Computed values

Cs$_{2}$PbI$_{3}$Br [I4mm]
functional: r2SCAN+rVV10
formation energy: -1.37 eV atom⁻¹

La2CuOsSi6 [Amm2]
functional: DFT (LDA)
remark: doubtful: it includes the strain energy of another functional's geometry
formation energy: -0.59 eV atom⁻¹

SrFe$_{4}$Si$_{6}$ [I$\bar{4}$2m]
functional: DFT-r2SCAN
formation energy: -0.10 eV atom⁻¹

HfTi2Ta2N5 [R-3m]
functional: BEEF-vdW
formation energy: -1.31 eV atom⁻¹

Ti$_{5}$VAl$_{2}$C$_{4}$ [P3m1]
functional: r2SCAN+SOC
formation energy: -0.89 eV atom⁻¹

CaFeCuAs$_{2}$ [I$\bar{4}$m2]
functional: DFT-r2SCAN
formation energy: -0.58 eV atom⁻¹

Mo$_{3}$CrGa$_{2}$C$_{2}$ [P3m1]
functional: DFT-r2SCAN
formation energy: -0.13 eV atom⁻¹

InO(OH) [P2$_{1}$3]
functional: DFT-r2SCAN
formation energy: -1.54 eV atom⁻¹

CaRu2GeSi [I4mm]
functional: DFT-r2SCAN
formation energy: -0.68 eV atom⁻¹

V12PdSi3 [Pmmm]
functional: DFT-r2SCAN
formation energy: -0.41 eV atom⁻¹

USb$_{2}$ [P4/nmm]
functional: DFT-r2SCAN
formation energy: -0.44 eV atom⁻¹
experimental value: formation enthalpy = -175.7 kJ/mol (298.15 K, National Bureau of Standards evaluation of thermochemical data)

BaGa$_{2}$SnO$_{6}$ [C2/m]
functional: DFT-HSE06
formation energy: -2.07 eV atom⁻¹

Sr$_{2}$CoVO$_{6}$ [Fm$\bar{3}$m]
functional: MS2
remark: doubtful: it includes the strain energy of another functional's geometry
formation energy: -2.46 eV atom⁻¹

P2-NaCoO$_{2}$
functional: r2SCAN+U
formation energy: -1.52 eV atom⁻¹

Na$_{2}$HgF$_{6}$ [Pnnm]
functional: DFT-r2SCAN
formation energy: -1.91 eV atom⁻¹

ScHfCuZn [F-43m]
functional: DFT-r2SCAN
formation energy: -0.20 eV atom⁻¹

Ba$_{3}$AlO [Pm$\bar{3}$m]
functional: r2SCAN+rVV10
formation energy: -1.24 eV atom⁻¹

Zr4Zn2In5 [P2/m]
functional: r2SCAN+D3(BJ)-ATM
formation energy: -0.41 eV atom⁻¹

LuNiC$_{2}$ [Amm2]
functional: rev-vdW-DF2
formation energy: -0.37 eV atom⁻¹

NaFe$_{4}$As$_{12}$ [Im$\bar{3}$]
functional: DFT-r2SCAN
formation energy: -0.15 eV atom⁻¹

BaSi [Cmcm]
functional: MACE-MPA-0 (machine-learned potential)
formation energy: -0.43 eV atom⁻¹
experimental value: formation enthalpy = -100.2 kJ/mol (powder, Knudsen effusion vapour pressures)

C$_{11}$H$_{8}$IN$_{3}$O [P$\bar{1}$]
functional: r2SCAN+rVV10
formation energy: -0.04 eV atom⁻¹

Gd2Al3 [R-3m]
functional: DFT-r2SCAN
formation energy: -0.48 eV atom⁻¹

NaNi$_{2}$AtO$_{6}$ [R3]
functional: r2SCAN+U
formation energy: -0.93 eV atom⁻¹

Ba4BiSbN [I4mm]
functional: r2SCAN+rVV10
formation energy: -1.06 eV atom⁻¹

MgHf$_{4}$TiNi$_{6}$ [Imm2]
functional: DFT-r2SCAN
formation energy: -0.40 eV atom⁻¹

Mn$_{3}$CoP$_{3}$ [Cmc2$_{1}$]
functional: r2SCAN+rVV10
formation energy: -0.59 eV atom⁻¹

BaCaF [P4/nmm]
functional: r2SCAN+rVV10
formation energy: -2.09 eV atom⁻¹

RbAgSeCl₆ [P312]
functional: r2SCAN+rVV10
formation energy: -0.92 eV atom⁻¹

NbFeCoGa [F$\bar{4}$3m]
functional: DFT-r2SCAN
formation energy: -0.23 eV atom⁻¹

Sb$_{1-x}$Bi$_{x}$ (x = 0.5) [R$\bar{3}$m], random alloy
functional: r2SCAN+rVV10
formation energy: 0.01 eV atom⁻¹

NbTaAl [P63/mmc]
functional: WC
remark: doubtful: it includes the strain energy of another functional's geometry
formation energy: -0.16 eV atom⁻¹